Calculated properties

Ca3Au3Al [C2/m] was studied in r2SCAN meta-GGA, where its interband ε2 (3 eV) equals 5.6 and its interband ε2 (5 eV) equals 4.9.
Hf2NbMn8Al [P3m1] was studied in r2SCAN meta-GGA, where its states at the Fermi level equals 0.73 per eV per atom.
SnO2(101) deposited on Ba3W2O9(11-20) was studied in r2SCAN+rVV10 with HSE06 band edges, where its valence offset (film less substrate) equals -0.45 eV and its conduction offset (film less substrate) equals -2.52 eV.
Within r2SCAN meta-GGA, a (111) slab of Mn13Fe3 [Amm2] is found to have a surface energy of 1.8 J/m².
Within HSE12s+SOC, Hf3WCo2Ge3 [Amm2] is found to have a computed band gap of 0.0 eV.
Within r2SCAN+rVV10 shifted to the HSE06 gap, BaIn2PaBr8 [P2/m] is found to have an onset of direct absorption at 1 per μm of 3.84 eV, a computed onset above band gap of 0.88 eV, an onset of direct absorption at 10 per μm of 4.54 eV, a direct absorption at 589 nm of 0.00 per μm and an efficiency of an ideal solar cell 0.5 μm thick by direct absorption of 0.7 %.
Sr2MnTaO6 [P21/c] was studied in r2SCAN+U (remark: without LO-TO splitting), where its highest zone-center phonon equals 842 cm⁻¹.
Ni2CuSn [P4/mmm] was studied in r2SCAN meta-GGA, where its volume equals 13 Å³ per atom. Measurements on Ni2CuSn (Fm-3m) find a volume of 13.05 Å³/atom (diffraction).
GaHfSbO6 [P42nm] was studied in r2SCAN meta-GGA, where its elastic constant (C11) equals 280 GPa, its elastic constant (C12) equals 179 GPa, its elastic constant (C13) equals 151 GPa, its elastic constant (C33) equals 443 GPa, its elastic constant (C44) equals 106 GPa and its elastic constant (C66) equals 204 GPa.
NaVN2 [I-42d] was studied in r2SCAN meta-GGA, where its electron density of states mass equals 1.7 m_e, its effective density of conduction states at 300 K equals 5.6e+19 per cm³, its distance to the next conduction band equals 0.34 eV, its hole mass equals 1.9 m_e, its hole density of states mass equals 4.7 m_e and its effective density of valence states at 300 K equals 2.6e+20 per cm³.
Within r2SCAN meta-GGA, V14WAl [Cmmm] is found to have a states at the Fermi level per eV per atom of its element (V 3d) of 0.94, a states at the Fermi level per eV per atom of its element (W 5d) of 0.40 and a states at the Fermi level per eV per atom of its element (Al 3p) of 0.25.
Ba3BiN [P63/mmc] was studied in r2SCAN+rVV10 (remark: without LO-TO splitting), where its highest zone-center phonon equals 447 cm⁻¹.